Calculated properties

Compound; Symmetry; Case; Functional; Result; experiment
rhombohedral AgCo2Sc4; R-3m; -; r2SCAN meta-GGA; formation energy -0.1 eV per atom; -
monoclinic Al3Ni6Si; P21/m; -; r2SCAN meta-GGA; "field gradient Vzz (Si) -1.03 ×10²¹ V/m²; field gradient's asymmetry (Si) 0.38"; -
MnP-type nickel monosilicide; -; uniaxial [001] strain of -2%; r2SCAN meta-GGA; "lattice constant a 5.119 Å; lattice constant b 3.386 Å; lattice constant c 5.448 Å; density 6.104 g/cm³; mean distance to the nearest neighbour 2.261 Å; shortest distance from Ni to its first shell of neighbours 2.261 Å"; "NiSi (Pnma): a = 5.182, b = 3.334, c = 5.619 Å (powder X-ray diffraction, on the paper's own axes); unstrained NiSi (B31 (MnP type), Pnma): density 5.86 g/cm³"
tetragonal FeTi2; I4/mmm; -; r2SCAN meta-GGA; "density of states within about 0.2 eV of the Fermi level 1.070 states/eV per atom; mean Fermi velocity 2.638 10⁵ m/s"; -